Calculated properties

- rock-salt MgS [Fm$\bar{3}$m]: a hybrid's calculation of manganese's light (HSE06 ΔSCF on r2SCAN+U's structure, scaled to measurement) photon energy of Mn(II) emission 1.88 eV
- CaTe2O5 [P21/c]: a hybrid's calculation of manganese's light (HSE06 ΔSCF on r2SCAN+U's structure, scaled to measurement) photon energy of Mn(II) emission 2.032 eV